First-principles data

* A15 Zr₃Sn (Pm3̄n): LDA atomic volume 21 Å³/atom; vs measured: volume 22.31 Å³/atom (diffraction)
* tetragonal titanium orthosilicate (I4̄m2): r2SCAN atomic volume 21 Å³/atom
* fluorite-type lead(IV) oxide: PBEsol atomic volume 13 Å³/atom; vs measured: PbO2 (P42/mnm): volume 13.88 Å³/atom (diffraction)
* tetragonal Fe₂TeS₆ (P4₂/mnm): PBEsol atomic volume 18 Å³/atom
* orthorhombic zirconium titanium niobium nitride ZrTiNbN₃ (Imm2): PBEsol atomic volume 11 Å³/atom
* tetragonal scandium hafnium zirconium silicide ScHfZr₄Si₄ (P4/m): r2SCAN atomic volume 19 Å³/atom
* Li2CdGeO4 (Pmn21): r2SCAN atomic volume 12 Å³/atom; vs measured: volume 11.65 Å³/atom (diffraction)
* ScIn3N4 (P-43m): AM05 atomic volume 15 Å³/atom
* monoclinic intermetallic Pd₁₀CdNi (C2/m): HSE06 atomic volume 15 Å³/atom
* cubic rubidium magnesium tin fluoride Rb₂MgSnF₆ (Fm3̄m): r2SCAN atomic volume 17 Å³/atom
* cubic intermetallic MgZrCu₂ (Fm3̄m): r2SCAN atomic volume 16 Å³/atom
* orthorhombic Ba₄MgSbO₈ (Cmmm): r2SCAN atomic volume 16 Å³/atom
* rhombohedral intermetallic Sc₄Ru₃Ga (R3̄m): r²SCAN+rVV10 atomic volume 17 Å³/atom
* trigonal lead cadmium iodide Pb₂CdI₆ (P3̄1m), 3 GPa: CHGNet 0.3.0+D3(BJ) (machine-learned potential) (remark: doubtful: it relaxed to a cell whose proportions differ from the given one's by over 8%) atomic volume 35 Å³/atom
* Sr3CuTa2O9 (C2/m): r²SCAN+U atomic volume 13 Å³/atom
* triclinic C₆H₁₂N₂S₄ (P1̄): LDA atomic volume 10 Å³/atom
* cubic cesium platinum hydride Cs₂PtH₆ (Fm3̄m): r2SCAN atomic volume 20 Å³/atom
* Nb2CrFe3 (R-3m): r2SCAN atomic volume 14 Å³/atom
* orthorhombic intermetallic TiMo₂ (Cmcm): r2SCAN atomic volume 16 Å³/atom
* tetragonal calcium niobium oxide CaNb₄O₆ (P4/mmm): r2SCAN atomic volume 13 Å³/atom
* scheelite-type zirconium orthosilicate: r2SCAN atomic volume 10 Å³/atom; vs measured: volume 10.09 Å³/atom (diffraction)
* tetragonal strontium tantalum oxide Sr₃Ta₂O₇ (I4/mmm): r2SCAN atomic volume 14 Å³/atom
* Ca2GeS4 (Pnma): r²SCAN+rVV10 atomic volume 25 Å³/atom
* cubic molybdenum (Im3̄m), biaxially strained by -0.75% in the (111) plane: PBEsol atomic volume 15 Å³/atom; vs measured: unstrained Mo (Im-3m): volume 15.57 Å³/atom (diffraction)
* tetragonal calcium sulphate (I4₁/amd): r2SCAN atomic volume 12 Å³/atom; vs measured: CaSO4 (Cmcm): volume 12.63 Å³/atom (diffraction)
* orthorhombic calcium magnesium oxide Ca₂MgO₃ (Immm), 1.5 GPa: PBEsol atomic volume 12 Å³/atom
* cubic aluminium vanadate (Fd3̄m): HSE06 atomic volume 11 Å³/atom
* monoclinic B₄N₂AsP (Pm), 4.5 GPa: AM05 atomic volume 9 Å³/atom
* monoclinic gold aluminum bromide AuAlBr₅ (C2/c): r²SCAN+rVV10 atomic volume 31 Å³/atom
* tetragonal intermetallic W₃Pd₂ (I4/mmm), biaxially strained by +3% in the (110) plane: PET-OMAD-S (machine-learned potential) atomic volume 15 Å³/atom
* Y3RhSe2 (Immm): r2SCAN atomic volume 24 Å³/atom
* triclinic C₁₂H₁₄N₂O₃S (P1̄): r²SCAN+rVV10 atomic volume 9 Å³/atom